DFT results

crystal; symmetry; system; method; remark; result; experiment
YbMg2Bi2; P-3m1; -; r2SCAN+rVV10; -; "Pugh's ductility index (B/G) 1.53; speed of longitudinal sound waves 3.29 km s⁻¹; speed of sound (transverse waves) 1.94 km s⁻¹; vm 2.15 km s⁻¹; characteristic Debye temperature Θ 208 K; minimum lattice thermal conductivity 0.42 W/(m K)"; mean speed of sound = 1.995 km/s (polycrystal, 95% dense, 295 K, sing-around ultrasonic)
Zn4P6N12Se (211); I-43m; terminated by a half-occupied layer of N, with N beneath and, on the other side, terminated by a half-occupied layer of N, with 2 P beneath; DFT-r2SCAN; -; "surface energy γ̄ (mean of top and bottom surfaces) 2.12 J m⁻²; mean direction-averaged surface stress (tensile positive) -0.1 N/m"; -
TaB(010)/rhombohedral BaTiO3(11-20) stack; -; -; r2SCAN+rVV10; -; "minimum distance across the interface d_min 1.90 Å; interface dipole Δ 0.89 eV"; -
VZnHgGa; Amm2; -; HISS; -; theoretical Eg 0.00 eV; -
lanthanum palladium germanide La2PdGe3; Pmm2; -; DFT-r2SCAN; -; "La 5d PDOS per atom integrated over occupied states 2.0; normalized first moment of the occupied La 5d projected density of states about EF -2.42 eV; La 4f PDOS per atom integrated over occupied states 0.2; normalized first moment of the occupied La 4f projected density of states about EF -1.77 eV; Pd 4d PDOS per atom integrated over occupied states 9.3; normalized first moment of the occupied Pd 4d projected density of states about EF -3.49 eV"; -
barium copper fluoride Ba2CuF6; Cmce; calculated at 300 K; DFT-r2SCAN; -; "lattice thermal conductivity along the a axis within a single 100 nm grain 0.70 W/(m K); κL along b in a single 100 nm grain 1.1 W/(m K); κL along c in a single 100 nm grain 0.95 W/(m K)"; -
ordered Hg0.5Cd0.5Te; P-4m2; nitrogen on the tellurium site, optimal growth conditions for forming the defect; r2SCAN+rVV10 with HSE06 band edges; -; "E_form at the VBM (q = +1) 4.47 eV; E_form at the VBM (q = 0) 4.16 eV; E_form at the VBM (q = -1) 4.18 eV"; -
Ba3LaPd4; P21/m; -; DFT-r2SCAN; -; average volume per atom 29.4 Å³/atom; -
NaPH2Se2; C2/m; -; r2SCAN+rVV10; -; "electron effective mass me* at 2° to [10−1] 0.25 m₀; conduction-band effective mass normal to that direction 0.95 m₀"; -
ZrMn3; R-3m; -; DFT-r2SCAN; -; DOS at EF 0.66 per eV per atom; -
orpiment (As2S3); -; calculated at 600 K; r2SCAN+rVV10; -; "κ_lat (a axis) 1.4 W/(m K); κL along b 0.50 W/(m K); lattice thermal conductivity along the c axis 2.9 W/(m K)"; -
C10H10N4; P-1; -; r2SCAN+rVV10; -; energy offset between the first and second valence bands 0.48 eV; -
Cu2HgZrS2Te2; C2; -2.25% [001] uniaxial strain, lateral dimensions fixed; DFT-HSE06; -; "nearest-neighbor distance averaged over all atoms 2.437 Å; d_min(S–first shell) 2.307 Å; maximum distance from S to its first-shell neighbors 2.619 Å"; -
BaIrAs2; Cmcm; (001) surface, 4.5 Å film; SOGGA; doubtful: it includes the strain energy of another functional's geometry; surface energy γ 0.73 J m⁻²; -
barium yttrium antimonide BaYSb; I4/mmm; at the lattice parameters of BaYBi; DFT-PBEsol; -; electronic density of states near the Fermi level (within about 0.2 eV) 1.391 states/eV per atom; -
monoclinic ZrO2; P21/c; Ge on Zr's site next to Nb on Zr's site; DFT-r2SCAN; -; "(2+/+) thermodynamic transition level above the valence band edge -0.27 eV; (+/-) thermodynamic transition level above the valence band edge 2.91 eV; (-/2-) thermodynamic transition level above the valence band edge 3.60 eV; (2-/3-) thermodynamic transition level above the valence band edge 4.02 eV"; -
melt-quenched amorphous Al–B–O–N (29.6 at.% Al, 14.6 at.% B, 34.6 at.% O and 21.2 at.% N); -; -; r2SCAN+rVV10; a learned potential made the glass; "high-frequency dielectric constant 3.19; static dielectric constant 8.19"; -
Y2Sc2Sn2O; I4/mmm; -; DFT-r2SCAN; -; "unscreened Drude plasma frequency ħω_p 2.31 eV; unscreened plasma energy (minimum over polarisation directions) 2.11 eV; lowest volume plasmon energy Ep 13.92 eV; opaque-surface solar absorptance α_sol 55 %; light transmittance τv of a 10 nm layer 29 %; hyperbolic bandwidth 0.00 eV"; -
Al2SiTe (110); I-42d; -; r2SCAN+rVV10; -; surface energy γ 0.84 J m⁻²; -
Sr5O(PO4)3; P63/m; at 300 K; DFT-r2SCAN; -; frequency at which the normalised accumulated lattice thermal conductivity reaches 50% 43 cm^-1; -
UCo2Ni2Sn; Imm2; +2.4% biaxial strain in the (100) plane; DFT-PBEsol; -; "maximum distance from Sn to its first-shell neighbors 3.024 Å; εzz (z normal to the (100) plane) -2.413 %"; -
Sr3SSe2; P-3m1; -; DFT-HSE06; -; theoretical Eg 3.16 eV; -
potassium manganese phosphide KMnP; P4/nmm; -; r2SCAN and HSE06; -; "ν of the strongest IR band 269 cm^-1; IR intensity of the most intense mode 546 km/mol; sum of IR intensities 691 km/mol; ωLO,max 319 cm^-1"; -
BeHg3S2Se2; R3m; -; DFT-r2SCAN; -; average volume per atom 24.6 Å³/atom; -